Calculated properties

With r2SCAN meta-GGA, we obtain for tetragonal KNaMg2P2 (space group P4mm, tetragonal) an electron effective mass of 0.27 m₀.
Calculations on andradite (Ca3Fe2Si3O12) with GGA-PBEsol yield a heat of formation of -2.62 eV per atom. When it is measured, the formation enthalpy is -5775 kJ/mol (andradite, 298 K).
With r2SCAN+rVV10, we obtain for monoclinic Mg3(TeO3)2Cl2 (space group C2/m, monoclinic) an atomic volume of 17.1 Å3/atom.
With r2SCAN+rVV10 with HSE06 band edges, we obtain for P_S in hexagonal WS2 (space group P-6m2, hexagonal) (2h (1/3, 2/3, z) site with z = 0.08, growth conditions minimizing the defect formation energy) a charge-state 0 formation energy (EF at the VB maximum) of 1.24 eV and a charge-state -1 formation energy (EF at the VB maximum) of 1.36 eV.
Calculations on TaGaOCl4 (space group C2) with r2SCAN+rVV10 yield an electron effective mass of 1.13 m₀.
Calculations on tetragonal LaMo2Ge2C (space group P4/mmm, tetragonal) with r2SCAN meta-GGA yield a lightness (L*) of 75, an a* value of 4, a b* value of 5 and a colour coordinate C* (CIELAB) of 7.
Calculations on tetragonal Sc2IrPd (space group P4/mmm, tetragonal) with r2SCAN meta-GGA yield a minimum Sc–Ir interatomic distance of 2.79 Å and a minimum Sc–Pd interatomic distance of 2.85 Å.
Calculations on orthorhombic YRuCu (space group Cmcm, orthorhombic) with r2SCAN meta-GGA yield an electric field gradient Vzz at Y of -7.56 ×10²¹ V/m², an electric field gradient asymmetry η at the yttrium nucleus of 0.34, an electric field gradient Vzz at Ru of -7.15 ×10²¹ V/m², an electric field gradient asymmetry η at the ruthenium nucleus of 0.74, an abs(CQ) for Ru of 79.5 MHz and a highest ν_NQR(Ru) of 22.0 MHz.
Calculations on orthorhombic LaYMn2Co2As4 (space group C222, orthorhombic) (in the LaYMn2Co2P4 lattice) with GGA-PBEsol yield a lowest q = 0 optical phonon frequency ν_opt (minus sign if imaginary) of 84.87 cm⁻¹.
Calculations on C7H5ON (space group P-1) with r2SCAN+rVV10 yield a mean net atomic charge of C from Bader analysis of 0.22 e, a mean net atomic charge of H from Bader analysis of 0.20 e, a mean net atomic charge of O from Bader analysis of -1.22 e and a mean net atomic charge of N from Bader analysis of -1.33 e.
Calculations on trigonal InAlVCl6 (space group P-31c, trigonal) with r2SCAN+U+rVV10 yield an energy above the convex hull of 52 meV per atom and a density ρ of 2.85 g/cm^3.
Calculations on Tl2CdSnSe4 (space group I-42m) with HSE06, corrected for spin-orbit coupling yield a theoretical band gap Eg of 1.07 eV. When it is measured, the band gap is 1.32 eV (300 K, optical absorption).
Calculations on C_Si in orthorhombic FeSi2 (space group Cmce, orthorhombic) (16g (0.13, 0.04, 0.73)) with r2SCAN with HSE06 band edges yield a transition level ε(+/0) measured from the VBM of 0.39 eV and a transition level ε(+/0) measured down from the CBM of 1.21 eV.
With r2SCAN shifted to the HSE06 gap, we obtain for Na3La9O3(BO3)8 (space group P-62m) a refractive index extrapolated to infinite wavelength of 1.83, an optical permittivity ε_opt of 3.36, an optical constant n at 589 nm of 1.86, a long-wavelength refractive-index anisotropy of 0.059, a birefringence (λ = 589 nm) of 0.063 and a V-number of 50.
With r2SCAN+rVV10, we obtain for monoclinic C6H2Cl4 (space group P21/c, monoclinic) a 2p-projected electron count per C site in the occupied bands of 2.9, a 1s-projected electron count per H site in the occupied bands of 0.7, an occupied H 1s band centre relative to the VBM of -6.13 eV, a 3p-projected electron count per Cl site in the occupied bands of 5.1 and an occupied Cl 3p band centre relative to the VBM of -3.28 eV.
Calculations on the amorphous Si0.4Ge0.6O2/InGaP2 interface with r2SCAN with hybrid band edges (remark: a learned potential made the glass; this method failed its lab check) yield a conduction band offset (Si0.4Ge0.6O2 relative to InGaP2) of 2.115 eV and a valence band offset (hole barrier) of 3.945 eV.
Calculations on HfRuNiSi2 (space group I-4m2) with GAM yield an atomic volume of 13.8 Å3/atom.
Calculations on orthorhombic NiMnO2(OH) (space group Cmc21, orthorhombic) (at a temperature of 300 K) with r2SCAN+U yield a 3rd-order/2nd-order force ratio in percent for thermal displacements with classical statistics of 17, a % of heat-carrying phonon scattering from 4ph processes of 5 and a tunnelling contribution as a percentage of thermal conductivity of 1.
Calculations on Th(100) [Fm-3m] deposited on LiF(100) [Fm-3m] with r2SCAN+rVV10 with HSE06 band edges (remark: this method failed a lab check: a barrier's change between two metals on one substrate) yield an n-type Schottky barrier of 4.53 eV and a p-type Schottky barrier of 7.32 eV.
Calculations on tetragonal TaW7 (space group P4/mmm, tetragonal) (+1% (100) biaxial strain) with GFN1-xTB (tight binding) yield an atomic volume of 16.8 Å3/atom.
Calculations on orthorhombic Y2ScPdGa3Ge2 (space group Amm2, orthorhombic) with r2SCAN meta-GGA yield an electric field gradient Vzz at Y of -1.19 ×10²¹ V/m², an electric field gradient asymmetry η at the yttrium nucleus of 0.34, an electric field gradient Vzz at Sc of -1.01 ×10²¹ V/m², an electric field gradient asymmetry η at the scandium nucleus of 0.37, an abs(CQ) for Sc of 5.35 MHz and a highest ν_NQR(Sc) of 1.13 MHz.
With GGA-PBEsol, we obtain for a (100)-oriented monoclinic ordered GeS0.5Te0.5 surface (space group P21/m, monoclinic) (5.8 Å slab) (remark: doubtful: the cell's symmetry or starting geometry may have kept it from a lower structure) a surface ionization potential of 4.09 eV.
Calculations on tetragonal Tl2HgGeTe4 (space group I-42m, tetragonal) with r2SCAN+rVV10 yield a bandgap pressure coefficient αP of -207 meV/GPa, a theoretical bandgap volume deformation potential αV of 5.62 eV, a theoretical derivative of the smallest direct gap with respect to ln V of 4.59 eV and a K of 27.2 GPa.
Calculations on a (1-20)-oriented triclinic Bi17In6GaO36 surface (space group P1, triclinic) with r2SCAN meta-GGA (remark: perhaps lowered by a distortion) yield a γ_surf of 0.44 J/m².